First-principles data

crystal	space group	case	experiment	method	remark	result
EuPb₂P₂	R3̄m, rhombohedral	-	-	r2SCAN+rVV10	-	magnetic moment per atom 1.4 μ_B/atom
nickel niobate (NiNb₂O₆)	P4₂/mnm, tetragonal	-	NiNb2O6 (Pbcn): volume 11.09 Å³/atom (diffraction)	r2SCAN+U	-	volume per atom 11 Å3/atom
hexagonal lithium peroxide	-	p-type transport	-	PBEsol on HSE06 bands + spin-orbit coupling	At their thermal speed the carriers would travel less than 0.5 nm between collisions, so transport in bands, which the calculation assumes, doesn't hold	a-axis drift mobility (300 K) 3.1 cm²/(V s); c-axis drift mobility (300 K) 4.5 cm²/(V s)
Ge₃Sb₂O₉	P6₃/m, hexagonal	-	-	HSE06+D3	-	computed band gap 4.5 eV
ZrCu2P2	P-3m1	-	-	r²SCAN	-	F_vib including zero-point energy at 50 K 39 meV atom⁻¹; F_vib including zero-point energy at 100 K 37 meV atom⁻¹; F_vib including zero-point energy at 200 K 22 meV atom⁻¹; F_vib including zero-point energy at 298 K -4 meV atom⁻¹; F_vib including zero-point energy at 600 K -122 meV atom⁻¹; F_vib including zero-point energy at 1000 K -337 meV atom⁻¹
Fr2MnV2O6Br2	Cmm2	-	-	r2SCAN+U	-	computed min. direct gap 2.31 eV; computed SOC-corrected band gap 2.26 eV
Li-terminated lithium aluminate (101) covered by rhodium(111)	-	-	-	r2SCAN+rVV10	-	separation between the metal and substrate slabs 1.89 Å
(001) beta-barium metaphosphate surface	-	O-terminated, with O and P beneath	-	r²SCAN	-	position of filled surface states above the valence band edge 0.15 eV; mean tensile surface stress (τ11 + τ22)/2 0.6 N/m